We ran DFT (r2SCAN) on Sr3Ca2(PO4)3F (space group P1, triclinic) and found that its elastic stiffness C11 is 167 GPa, its elastic stiffness C12 is 52.9 GPa, its elastic stiffness C13 is 54.4 GPa, its elastic stiffness C22 is 142 GPa, its elastic stiffness C23 is 48.6 GPa and its elastic stiffness C33 is 141 GPa.
We ran r²SCAN+rVV10 on Te2O3F2 (space group P-1, triclinic) and found that its elastic stiffness C44 is 27.0 GPa, its elastic stiffness C55 is 27.7 GPa, its elastic stiffness C66 is 33.3 GPa, its elastic stiffness C14 is -3.4 GPa, its elastic stiffness C15 is -5.7 GPa and its elastic stiffness C16 is 5.1 GPa.
We ran DFT (r2SCAN) on the (001) face of K4UO2(PO4)2 (space group P42/nmc, tetragonal) and found that its surface ionization potential (IP) is 5.54 eV.
When Zr2TiPtSi4 (space group Pm, monoclinic) is calculated with DFT (PBEsol), the lowest optical phonon frequency at Γ (imaginary shown as negative) is 79.21 cm^-1.
When Al0.72La0.28O1.5 glass is calculated with r²SCAN+rVV10 (remark: a learned potential made the glass; this method failed its lab check; its conductivities tend to be low), the Allen–Feldman thermal conductivity κAF at T = 100 K is 0.418 W/(m·K), the Allen–Feldman thermal conductivity κAF at T = 150 K is 0.621 W/(m·K), the Allen–Feldman thermal conductivity κAF at T = 200 K is 0.773 W/(m·K), the Allen–Feldman thermal conductivity κAF at T = 250 K is 0.885 W/(m·K), the Allen–Feldman thermal conductivity κAF at T = 400 K is 1.07 W/(m·K) and the Allen–Feldman thermal conductivity κAF at T = 500 K is 1.13 W/(m·K).
We ran mBEEF on ZnSe (space group R3m) and found that its calculated minimum direct band gap is 2.010 eV. As measured, ZnSe (zincblende, F-43m) has a band gap of 2.7 eV (298 K).
When BaAuGe (space group P63/mmc, hexagonal) is calculated with DFT (r2SCAN), the ρλ figure of merit along the worst transport axis is 63.6 ×10⁻¹⁶ Ω m² and the spin polarisation of the current is -7 %.
We ran DD-r²SCANH on orthorhombic lanthanum tantalate and found that its calculated maximum gap around the Fermi energy is 5.725 eV and its calculated HOMO-LUMO energy gap ΔEHL is 5.725 eV.
We ran DFT (r2SCAN) on Nd4N2Se3 (space group C2/c, monoclinic) and found that its elastic stiffness C46 is -10.1 GPa.
When BiSbSTe2 (space group Cm, monoclinic) is calculated with PET-OMat-S (machine-learned potential) (remark: doubtful: it relaxed to a cell whose proportions differ from the given one's by over 8%), the lowest optical phonon frequency at Γ (imaginary shown as negative) is -29.23 cm^-1.
When Mg2ZrTiO6 (space group C2/m, monoclinic) is calculated with SevenNet-l3i5 (machine-learned potential) (remark: without LO-TO splitting), the highest optical phonon frequency at Γ is 776 cm^-1.
When the (0001) surface of La2OSeF2 (space group R-3m) (ending in F over F and La) is calculated with DFT (r2SCAN), the calculated energy gap at the surface is 3.07 eV.
When In3Ga5Sb5As3 (space group Pmm2, orthorhombic) (under biaxial strain of +0.5% in the (100) plane) is calculated with DFT (r2SCAN), the distance from Ga to its farthest first-shell neighbor is 2.663 angstrom and the strain along the (100) plane normal is -0.295 %.
When Si2TeS (space group P21/m) is calculated with evGW0, the calculated bandgap energy is 0.50 eV.
When 6H-cadmium iodide (space group P3m1, trigonal) is calculated with r²SCAN and r²SCAN+rVV10, the largest component of the Pockels tensor is 0.49 pm/V, the maximum n³r is 4.98 pm/V and the maximum electro-optic figure of merit n³r/ε (ε along the field) is 0.67 pm/V.
When MnSbS2Br (space group C2/m, monoclinic) is calculated with r²SCAN+rVV10, the linear pressure coefficient of Eg is 4.9 meV/GPa, the calculated ∂Eg/∂(ln V) is -0.20 eV, the calculated volume deformation potential of the minimum direct band gap is -1.09 eV, the logarithmic volume derivative of the magnetic moment is 0.12 and the inverse volume compressibility is 40.6 GPa.
When In2GaAlP4 (space group R3m, rhombohedral) (lattice fixed to that of In2GaAlAs4) is calculated with DFT (PBEsol), the conduction-band effective mass is 0.05 mₑ.
We ran DFT (r2SCAN) on YMgAuO3 (space group C2/m) and found that its calculated bandgap energy is 2.78 eV.
When LaCuOTe (lanthanum copper oxytelluride) (space group P4/nmm, tetragonal) is calculated with vdW-DF2 (remark: without LO-TO splitting), the highest optical phonon frequency at Γ is 381 cm^-1.
When AgAlSi2AsP3 (space group P1, triclinic) is calculated with DFT (r2SCAN), the V/N is 20.2 Å^3/atom.
When In2Al3N4As (space group R3m) is calculated with hybrid DFT (HSE06), the V/N is 14.4 Å^3/atom.
We ran DFT (r2SCAN) on AcTlSe2 (space group R-3m, rhombohedral) and found that its V/N is 34.6 Å^3/atom.
When AlAs0.25Sb0.75/Al0.5625Ga0.4375Sb on GaSb(001) is calculated with HSE06 + spin-orbit coupling, the conduction band offset Ec(second layer) − Ec(first layer) is 0.155 eV, the valence band offset Ev(first layer) − Ev(second layer) is -0.303 eV, the calculated energy gap of the first layer is 1.380 eV and the calculated energy gap of the second layer is 1.232 eV.
We ran PET-OMAD-S (machine-learned potential) on Pb3SSe2 (space group C2/c) and found that its lowest optical phonon frequency at Γ (imaginary shown as negative) is 33.18 cm^-1.
We ran DFT (r2SCAN) on NaClF2 (space group P63/mmc, hexagonal) and found that its formation energy is -1.73 eV per atom.
We ran r²SCAN+rVV10 on the (111) face of Ti6PbTe (space group Pm-3, cubic) and found that its vacuum work function is 3.75 eV.
We ran DFT (r2SCAN) on Sc3Ru2Pt (space group P4/mmm, tetragonal) and found that its mass per unit volume is 8.839 g/cc, its average distance from each atom to its closest neighbor is 2.762 angstrom, its a-axis lattice constant is 3.238 angstrom, its cell parameter along the c axis is 9.536 angstrom and its mean Pt-site bond distance (CN = 14) is 2.993 angstrom.
We ran AMSET without the carriers' screening of phonons (r²SCAN's bands fitted to HSE06's, with spin-orbit coupling) on SrPo (strontium polonide) (space group Fm-3m, cubic) (temperature: 300, bands: hse06, carriers: electrons, doping: 19) and found that its n-type Seebeck coefficient S (10¹⁹ cm⁻³, 300 K, AMSET) is -276 μV/K, its maximum n-type power factor at 300 K (AMSET) is 7.3 μW/(cm K²), its AMSET power factor at 300 K and optimal electron doping along the most favourable axis is 7.3 μW/(cm K²), its thermoelectric power factor (PF) anisotropy ratio, best/worst axis, with electron doping optimised for the best axis (AMSET, T = 300 K) is 1.0 and its maximum n-type thermoelectric figure of merit at 300 K for an assumed κL is 0.18.
We ran DFT (r2SCAN) on Ba2SrTe3 (space group Immm, orthorhombic) and found that its bulk modulus K is 32 GPa.
We ran PET-OMat-S (machine-learned potential) on C40 CrSi2 (space group P6222) (at 10 GPa) and found that its isotropic average of the lattice thermal conductivity tensor at 300 K is 27.21 W/(m·K), its in-plane (⊥ c) lattice thermal conductivity at 300 K is 25.58 W/(m·K), its κL along the c axis at 300 K is 30.46 W/(m·K) and its orientation-averaged phonon thermal conductivity at 300 K for isotopically pure material is 28.58 W/(m·K). When CrSi2 (P6222) at ambient pressure is measured, the thermal conductivity is 6.28 W/(m K), the thermal conductivity is 10.5 W/(m K) (single crystal, in the basal plane, 300 K, less the electrons' part) and the thermal conductivity is 14.5 W/(m K) (single crystal, along c, 300 K, less the electrons' part).
When Ti3MoB4 (space group Pm) is calculated with DFT (r2SCAN), the elastic stiffness C11 is 479 GPa, the elastic stiffness C12 is 99.1 GPa, the elastic stiffness C13 is 129 GPa, the elastic stiffness C22 is 547 GPa, the elastic stiffness C23 is 124 GPa and the elastic stiffness C33 is 464 GPa.
We ran HSE06+BSE on CuAlC4N4 (space group P-43m, cubic) and found that its Eb^exc of the direct-exciton ground state is 1.749 eV, its spectral position of the lowest-energy bright exciton is 2.873 eV and its n(589 nm) with excitonic effects is 1.924.